Computed values

Crystal; Space group; System; Functional; Remark; Result; experiment
Zn4O3S; I-42m; -; r2SCAN+SOC; -; intrinsic Seebeck coefficient at 900 K -543 uV/K; -
(10-11)-oriented Mn5Si3-type Nb5Si3 surface; -; a half layer of Nb termination above Si; DFT (r2SCAN); -; perpendicular relaxation of the outermost niobium atoms away from the slab's central plane -0.77 Å; -
MoTeO6; R-3; Tb on Mo's site, in equilibrium with the phases into which the crystal would decompose; r2SCAN with HSE06 band edges; -; ΔH_f (E_F = E_VBM + E_g/2) 5.08 eV; -
substitutional Si on the Al or Ga site at the Al0.5Ga0.5As/GaAs(001) heterointerface; -; 1.56 x 10^14 cm^-2; DFT (r2SCAN); -; "energy difference ΔE (Al site in the bulk-like region of Al0.5Ga0.5As minus main interfacial site) 0.02 eV; energy difference ΔE (Ga site in the bulk-like region of Al0.5Ga0.5As minus main interfacial site) 0.00 eV"; -
CuBaSF; P4/nmm, no. 129; -; DFT (r2SCAN); -; "highest lattice vibrational frequency 374 cm^-1; highest long-wavelength LO phonon frequency ω_LO 374 cm^-1; arithmetic mean of the phonon frequencies 159 cm^-1; Debye temperature from the mean lattice vibrational frequency 305 K; width of the widest forbidden frequency range between phonon bands 0 cm^-1; phonon zero-point energy E_ZP 29.6 meV per atom"; -
(110)-oriented SnFe2CuC2O4F12 surface; C2/c, no. 15; -; r2SCAN+rVV10; perhaps lowered by a distortion; surface energy γ 0.5 J m⁻²; -
Be5CdS4Te2; P3m1, no. 156; -; DFT (PBEsol); without LO-TO splitting; maximum zone-center phonon frequency (no LO-TO splitting) 630 cm^-1; -
Bi4Ta2O11; P-1; Ta on Bi's site, site 2i at 0.25 0.87 0.02; r2SCAN with HSE06 band edges; further charges may be stable; spectral width of the emission at T = 300 K (h⁺ capture, initial q = +1) 0.58 eV; -
epsilon-In2S3; -; -; DFT (r2SCAN); -; "vibrational contribution to the free energy at 50 K 34 meV per atom; vibrational contribution to the free energy at 100 K 31 meV per atom; vibrational contribution to the free energy at 200 K 13 meV per atom; vibrational contribution to the free energy at 298 K -16 meV per atom; vibrational contribution to the free energy at 600 K -145 meV per atom; vibrational contribution to the free energy at 1000 K -375 meV per atom"; -
SrCu4P2; R-3m; -; TM; -; mean density of states in a window of roughly ±0.2 eV centred on E_F 0.240 states/eV per atom; -
Sn4AsSe7; Cm, no. 8; -; r2SCAN+rVV10; -; "plasma frequency ω_p 1.87 eV; √⟨v_F²⟩ 3.23 ×10⁵ m/s; resistivity–mean free path product (ρλ) 50.0 ×10⁻¹⁶ Ω m²; ħω_p,min 1.02 eV; largest intraband plasma frequency 2.30 eV; ρλ along the most favorable axis 36.0 ×10⁻¹⁶ Ω m²"; -
Ba3Zr2S7; P42/mnm; on the r2SCAN+rVV10 structure; HSE06 with spin-orbit coupling; -; theoretical minimum direct energy gap 1.65 eV; band gap 1.28 eV (single crystal, 295 K, photoluminescence peak)
IrBi2NaO6; P21/c, no. 14; -; DFT (r2SCAN); -; spacing between the uppermost valence band and the next one of like spin 0.08 eV; -
Be2Y; P6/mmm, no. 191; -; DFT (r2SCAN); -; "density 3.51 g/cc; energy above the convex hull of competing phases 184 meV per atom; cohesive energy per atom 3.86 eV per atom; DOS at the Fermi level 0.81 per eV per atom"; -
monoclinic Ta2O5(100) with a tetragonal Mo2B(101) overlayer; -; -; r2SCAN+rVV10; this method failed a lab check: work of separation; W_sep 2.00 J m⁻²; -
LiZr2As3O12; R-3c, no. 167; -; hybrid DFT (HSE06); -; "theoretical minimum direct energy gap 5.87 eV; theoretical band gap in the presence of spin-orbit coupling 5.87 eV"; -
YRh3C; Pm-3m; -; HSE06+SOC; -; "intrinsic σ/τ at 300 K 75 ×10¹⁸ per Ω m s; intrinsic σ/τ at 600 K 76 ×10¹⁸ per Ω m s; intrinsic σ/τ at 900 K 80 ×10¹⁸ per Ω m s"; -
Ge2SiO6; C2/c, no. 15; Al_Ge; r2SCAN with HSE06 band edges; further charges may be stable; "zero-phonon line for electron capture in charge state 0 3.51 eV; lattice relaxation energy for electron capture by the 0 charge state 1.37 eV; average phonon energy ⟨ħω⟩ for electron trapping at a defect of charge 0 83 meV; lower limit of the Huang-Rhys parameter for electron capture at q = 0 16.5; classical barrier height E_b for radiationless electron capture at defect charge 0 0.84 eV; PL peak position for radiative electron capture by the 0 charge state 2.14 eV"; -
LiTbCu2P2; P-3m1; -; DFT (r2SCAN); -; "unscreened plasma energy ħω_pl 2.0 eV; rms Fermi velocity 0.64 ×10⁶ m/s; ħω_ln 16 meV; ħω̄_2 22 meV; λ⟨ω²⟩ 61 meV²; median phonon energy weighted by α²F(ω)/ω 15 meV"; -
NdCdGa; P-62m; -; hybrid DFT (HSE06); -; "undoped thermopower at 300 K with ∇T along a -5 uV/K; undoped thermopower at 600 K with ∇T along a -17 uV/K; undoped thermopower at 900 K with ∇T along a -29 uV/K; undoped thermopower at 300 K with ∇T along c -17 uV/K; undoped thermopower at 600 K with ∇T along c -26 uV/K; undoped thermopower at 900 K with ∇T along c -22 uV/K"; -
ZnCu2SiSe2S2; C2, no. 5; Co_Zn; hybrid DFT (HSE06); -; "(0/-1) charge transition level above the VBM 1.62 eV; (0/-1) charge transition level below the CBM 0.44 eV"; -
SnGe4O9; C2, no. 5; -; r2SCAN shifted to the HSE06 gap; -; "refractive index extrapolated to infinite wavelength 1.90; optical permittivity ε_opt 3.60; real refractive index (589 nm) 1.94; double refraction at long wavelengths 0.053; Δn(589 nm) 0.057; Abbe number (ν_d) 30"; -
In5AgCa2; Cmcm, no. 63; -; DFT (r2SCAN); -; "4d orbital population per Ag atom (occupied states) 9.8; silver 4d band centre (filled states only, Fermi level at zero) -5.10 eV; 5s orbital population per In atom (occupied states) 1.2; indium 5s band centre (filled states only, Fermi level at zero) -5.62 eV; 5p orbital population per In atom (occupied states) 2.4; indium 5p band centre (filled states only, Fermi level at zero) -2.93 eV"; -
AuNbHf; P4/nmm, no. 129; -; DFT (r2SCAN); -; "unit-cell edge length a 3.448 Å; c lattice constant 9.473 Å"; -
Ba2GaO7H7; C2/c, no. 15; -; DFT (r2SCAN); -; theoretical minimum direct energy gap 4.74 eV; -
rutile GeO2; P42/mnm; Si on Ge's site next to a vacancy of Ge; hybrid DFT (HSE06); "Si_Ge–v_Ge(+2) can rearrange into a lower defect; the host may rearrange around Si_Ge–v_Ge(0); Si_Ge–v_Ge can rearrange into a lower defect"; "(+2/0) charge transition level above the VBM 0.11 eV; (+2/0) charge transition level below the CBM 3.63 eV"; -
CoAl4; Cmmm; -; DFT (r2SCAN); -; D(E_F) 0.20 per eV per atom; -
MgGeB2O6; C2/c, no. 15; -; DFT (r2SCAN); -; "rms vibrational amplitude of magnesium along a single axis at T = 0 K 0.046 Å; rms vibrational amplitude of germanium along a single axis at T = 0 K 0.034 Å; rms vibrational amplitude of boron along a single axis at T = 0 K 0.050 Å; rms vibrational amplitude of oxygen along a single axis at T = 0 K 0.049 Å"; -
Na6OSe2; P-3m1, no. 164; -; DFT (r2SCAN); "has imaginary modes; without LO-TO splitting"; maximum zone-center phonon frequency (no LO-TO splitting) 401 cm^-1; -
La2AgPtO6; C2/m; -; DFT (r2SCAN); -; "5d orbital population per Pt atom (occupied states) 7.6; platinum 5d band centre (filled states only, valence band top at zero) -3.78 eV; 2p orbital population per O atom (occupied states) 4.8; oxygen 2p band centre (filled states only, valence band top at zero) -3.10 eV"; -
SnMn2BiO6; P1, no. 1; -; r2SCAN+U; -; magnetization M 0.0 Bohr magnetons per atom; -
GeMoO2; Cmce, no. 64; -; vdW-DF-cx; -; magnetization M 0.0 Bohr magnetons per atom; -